Calculated properties

Ni3S2 in R32 was studied in B3LYP, where its local spin moment on Ni equals 0.00 Bohr magnetons.
Experimentally, Ni2SiO4 (Pnma) has an ordered moment of 2.08 μB (for Ni, 2 K, neutron powder diffraction). Ni2SiO4 in Fd-3m was studied in vdW-DF2, where its local spin moment on Ni equals 1.57 Bohr magnetons.